Calculated properties

## P6_3/mmc GaSe(0001)/Pnma TlAgTe(001) interface
r²SCAN+rVV10 with HSE06 band edges results
barrier height for holes going from GaSe to TlAgTe: -0.906 eV
barrier height for electrons going from TlAgTe to GaSe: 0.00878 eV

## Li5CuO4 (C2/m), under biaxial strain of -0.5% in the (100) plane
MACE-MPA-0 (machine-learned potential) results
frequency of the lowest Γ-point optical mode (negative values denote imaginary frequencies): 242.2 1/cm

## film of Fm-3m Cu(110) on Fm-3m BaTe(100), fit 2
r²SCAN+rVV10 results
d_min (film–substrate): 2.74 Å
dipole potential step across the interface: 1.71 eV

## Co6Mg3Al2Si (Immm)
GGA-PBEsol results
V/N: 11.8 A^3/atom

## MgRhF6 (R-3), (10-11) surface plane, top layer half a plane of Mg, then F, from the bulk band edges
r²SCAN results
conduction band minimum below the vacuum level: 7.76 eV

## delafossite CuAlO2 (R-3m)
GGA-PBEsol results
frequency of the lowest Γ-point optical mode (negative values denote imaginary frequencies): 153.7 1/cm
average lattice thermal conductivity at room temperature: 63.26 W/m·K
300 K lattice thermal conductivity (LTC) transverse to the c axis: 56.25 W/m·K
κph ∥ c at room temperature: 77.27 W/m·K
isotopically pure lattice thermal conductivity κ_pure at room temperature, averaged over x, y and z: 64.21 W/m·K
measured: thermal conductivity = 3.5 W/(m K) (delafossite, 298 K), thermal conductivity = 3.5 W/(m K) (delafossite, 298 K, bulk material)

## InxAl1−xAs (x = 0.5625)/In0.625Ga0.375As0.4375P0.5625 grown on InP(110)
HSE06 + spin-orbit coupling results
barrier height for electrons going from In0.5625Al0.4375As to In0.625Ga0.375As0.4375P0.5625: -0.297 eV
barrier height for holes going from In0.5625Al0.4375As to In0.625Ga0.375As0.4375P0.5625: -0.033 eV
theoretical bandgap of In0.5625Al0.4375As: 1.299 eV
theoretical bandgap of In0.625Ga0.375As0.4375P0.5625: 0.969 eV

## Ba3ZnAl4 (Pmmn)
r²SCAN results
avg. Bader charge (Ba): 1.14 e
avg. Bader charge (Zn): -1.15 e
avg. Bader charge (Al): -0.57 e

## TiW2O6 (P21)
r²SCAN+U results
enthalpy of formation: -2.41 eV/atom

## gupeiite (Fe3Si)
r²SCAN results
magnetic moment at the Si site: -0.09 Bohr magnetons

## infinite-layer SrNiO2
GGA-PBEsol results
V/N: 12.6 A^3/atom
measured: SrNiO2 (Cmcm): volume = 14.34 Å³/atom (diffraction)

## AlBr3·6H2O (R-3c)
r²SCAN+rVV10 results
energy spacing of the two uppermost valence bands: 0.10 eV